Simulation summary

formula	symmetry	system	theory	result	experimental value
orthorhombic zirconium(III) iodide (ZrI3)	Pmmn	-	LAK	unit-cell edge length a 6.798 Å; b-axis lattice constant 13.007 Å; lattice constant c 7.521 Å	a = 6.679, b = 12.594, c = 7.292 Å (293 K, diffraction, on the paper's own axes)
cubic neon (Ne)	Fm-3m	-	r²SCAN+D3(BJ)	shear modulus (VRH average) 2.33 GPa; E_Hill 5.92 GPa; elastic constant C11 6.13 GPa; elastic constant C12 3.39 GPa; elastic constant C44 3.33 GPa	-
triclinic C6H8F5NS	P-1	-	r²SCAN+rVV10	stiffness coefficient c44 6.6 GPa; stiffness coefficient c55 7.5 GPa; stiffness coefficient c66 9.8 GPa; stiffness coefficient c14 -1.3 GPa; stiffness coefficient c15 -1.7 GPa; stiffness coefficient c16 4.6 GPa	-
Ni2P2O7	C2/m	-	r²SCAN+U	stiffness coefficient c44 112 GPa; stiffness coefficient c55 75.4 GPa; stiffness coefficient c66 38.4 GPa; stiffness coefficient c15 16.2 GPa; stiffness coefficient c25 22.9 GPa; stiffness coefficient c35 15.0 GPa	-
TaNbV2O10	Amm2	-	GGA-PBEsol	softest optical mode frequency at q = 0 (negative if unstable) -79.55 cm-1; ε_∞ (isotropic average) 5.400; mean long-wavelength refractive index 2.324	-
rhombohedral Cu1 In2 O6 Sb1	R3	-	r²SCAN	modulus of rigidity 48.1 GPa; elastic modulus (E) 128 GPa; Poisson ratio (ν) 0.33; mass density 6.77 g/cm³; incompressibility K 119 GPa; Ranganathan–Ostoja-Starzewski anisotropy index 0.55	-
tetragonal Al5 Co1 Fe4	P4/mmm	neutral V_{Al} (site 2 of 3), pure-element reservoirs, 40-atom supercell	SevenNet-l3i5 (machine-learned potential)	E_f 3.2 eV	-
tetragonal Mo1 Pt3	P4/mmm	-	r²SCAN	reflectance at 450 nm 67 %; reflectance at 550 nm 67 %; reflectance at 633 nm 71 %; reflectance at 650 nm 72 %	-